At the r2SCAN+U level, MnF2 in P42/nmc (remark: has imaginary modes) shows a most negative phonon frequency of -59 cm-1, a max. phonon frequency of 455 cm-1 and a maximum ωLO(Γ) of 455 cm-1. At the r2SCAN+U shifted to the HSE06 gap level, Ni2Mn3Ti(PO4)6 in P1 shows a refractive index n at 8° from [010] (λ = 589 nm) of 2.00, a refractive index for 589 nm light polarised at an angle of 8° to the a-axis of 2.03 and an index of refraction at 589 nm for light polarized perpendicular to the ab-plane of 2.25. According to r2SCAN, Sc2SeS in R3m, rhombohedral has a net magnetization of 0.00 μB/atom. According to r2SCAN+rVV10, Y4Bi2AsSe in P2/m has a DOS at the Fermi level (SOC included) of 0.27 per eV per atom. According to r2SCAN+U, double perovskite NiMnSc2O6 has an elastic tensor component C44 of 109 GPa, an elastic tensor component C55 of 73.8 GPa, an elastic tensor component C66 of 112 GPa, an elastic tensor component C15 of -6.7 GPa, an elastic tensor component C25 of -5.4 GPa and an elastic tensor component C35 of 9.4 GPa. At the r2SCAN and r2SCAN+rVV10 level, In2SiS3 in P-1, triclinic shows a highest polar LO phonon frequency of 572 cm-1. At the r2SCAN+rVV10, from the Fermi surface level, Ag3Au2 in I4/mmm, tetragonal shows a mean intraband plasma frequency of 8.39 eV. At the r2SCAN level, Y2MgPt4Ge3 in P-4m2, tetragonal shows an average atomic basin volume of yttrium from Bader analysis of 15.5 Å3, an average atomic basin volume of magnesium from Bader analysis of 5.5 Å3, an average atomic basin volume of platinum from Bader analysis of 24.7 Å3 and an average atomic basin volume of germanium from Bader analysis of 16.6 Å3. At the r2SCAN level, bcc K (+1% biaxial strain in the (001) plane) shows a calculated band-gap energy of 0.00 eV. Measurements on unstrained K (Im-3m) find a band gap of 0 eV (a metal, no gap). At the r2SCAN level, Dy3NiAlS7 in P63, hexagonal shows an electron band mass of 6.00 m0. According to r2SCAN+rVV10, C17H15ClO2S in P-1 has an electron DOS effective mass of 3.6 m0, an effective conduction band density of states (300 K) of 1.7e+20 cm^-3, a spacing of the two lowest CBs of 0.08 eV, an effective hole mass of 11 m0, a hole density-of-states effective mass of 6.7 m0 and a Nv at 300 K of 4.3e+20 cm^-3. At the RPA level, rocksalt CsH (on the r2SCAN+rVV10 structure) shows a ΔHf of -0.28 eV atom⁻¹. In experiments on it, the formation enthalpy is -56 kJ/mol.